Calculated properties

formula; symmetry; system; theory; volume [A^3/atom]; experiment
antiperovskite Sc3BIn; -; -; DFT (PBEsol); 20.0; volume = 18.96 Å³/atom (diffraction)
ZrOs; No. 221; -; DFT (PBEsol); 17.1; volume = 17.37 Å³/atom (diffraction)
TaReB; No. 63; -; DFT (PBE); 12.6; -
zinc-blende GaP; F-43m; -1.5% biaxial strain in the (001) plane; PET-OMAD-S (machine-learned potential); 19.8; unstrained GaP (F-43m): volume = 20.24 Å³/atom (diffraction)
ScMoGe; P4/nmm; -; DFT (r2SCAN); 17.7; -
LiBeBO3; Cc; -; DFT (r2SCAN); 7.9; LiBeBO3 (P-1): volume = 8.54 Å³/atom (293 K, diffraction)
InTa2S4; No. 44; -; DFT (r2SCAN); 22.2; -
MgCdSe2; No. 166; -; DFT (PBE); 22.8; -
LuCrB4; No. 65; -; DFT (PBEsol); 9.2; -
blue gold (AuIn2); -; -; DFT (PBE); 24.4; volume = 22.91 Å³/atom (diffraction)
LiZnGe; No. 216; -; DFT (r2SCAN); 17.2; LiZnGe (P-6m2): volume = 16.49 Å³/atom (diffraction)
plattnerite (PbO2); -; pressure: 6 GPa; DFT (PBEsol); 13.6; PbO2 (P42/mnm) at ambient pressure: volume = 13.88 Å³/atom (diffraction)
Pb2AlAsO6; R3; -; r2SCAN+rVV10; 14.8; -
SrHfF6; No. 225; -; hybrid DFT (HSE06); 21.7; SrHfF6 (P21/c): volume = 15.94 Å³/atom (293 K, diffraction)
Te2S3Br2; No. 5; -; r2SCAN+D4; 30.2; -
GeS; No. 187; -; revTPSS; 18.2; GeS (Pnma): volume = 20.48 Å³/atom (diffraction)